Calculations on LaY5In6 (space group Immm) with r2SCAN yield an incompressibility of 59 GPa.

Calculations on Sr2AuP (space group Fm-3m) with PBEsol yield an incompressibility of 51 GPa.

Calculations on Ti2V4CoGa3 (space group R-3m, rhombohedral) with r2SCAN yield an incompressibility of 132 GPa.

With LDA, we obtain for rock-salt ZnO (space group Fm-3m) an incompressibility of 209 GPa. When ZnO (Fm-3m) is measured, the bulk modulus is 194 GPa (powder, 300 K, high-pressure X-ray diffraction).

With r2SCAN, we obtain for Sc6SiS5 (space group C2/m, monoclinic) an incompressibility of 98 GPa.

Calculations on Ba3Pt8Zn (space group R3m, rhombohedral) with r2SCAN yield an incompressibility of 113 GPa.

Calculations on Nb4SiC2 (space group Cmcm, orthorhombic) with r2SCAN yield an incompressibility of 239 GPa.

Calculations on CdZr3N (space group Cmcm, orthorhombic) with MACE-MPA-0 (machine-learned potential) yield an incompressibility of 129 GPa.

Calculations on ordered Hg0.25Zn0.75Te0.25Se0.75 (space group Pm, monoclinic) with Stillinger-Weber (force field) yield an incompressibility of 66 GPa.

Calculations on RbBiSTe (space group R3m, rhombohedral) with r2SCAN yield an incompressibility of 33 GPa.

With r2SCAN+U, we obtain for Sc3CrO6 (space group R-3) an incompressibility of 191 GPa.

With r2SCAN, we obtain for Ca2Co2GeN (space group Immm, orthorhombic) an incompressibility of 87 GPa.

Calculations on Ba3ZrTi2O9 (space group P-3m1, trigonal) with r2SCAN yield an incompressibility of 174 GPa.

Calculations on hcp Cd with RPBE yield an incompressibility of 31 GPa. As measured, it has a bulk modulus of 46.7 GPa (300 K).

Calculations on Hf4N (space group C2/m, monoclinic) with r2SCAN yield an incompressibility of 147 GPa.

With PBEsol, we obtain for Pb2Cd3SnS6 (space group P3m1, trigonal) an incompressibility of 71 GPa.